DFT results

hexagonal close-packed Tb | r2SCAN (remark: metallic, and in good metals electrons carry most of the heat) | Pugh's ductility index (B/G): 1.53 | longitudinal elastic wave velocity (vl): 3.07 km/s | speed of sound (transverse waves): 1.81 km/s | average sound velocity: 2.01 km/s | θ_Debye: 187 K | minimum lattice contribution to the thermal conductivity: 0.36 W/mK; vs measured: longitudinal speed of sound 2920 m/s (293 K), transverse speed of sound 1.69 km/s, Debye temperature 177 K (limiting value at 0 K; ultrasonic or calorimetric, not stated which)
Pd₄Mg₃Al intermetallic (space group P4/mmm), 33% unlike-species pairs, P4/mmm ordering | r2SCAN | D_calc: 7.134 g/cm3 | nearest-neighbor distance averaged over all atoms: 2.669 angstrom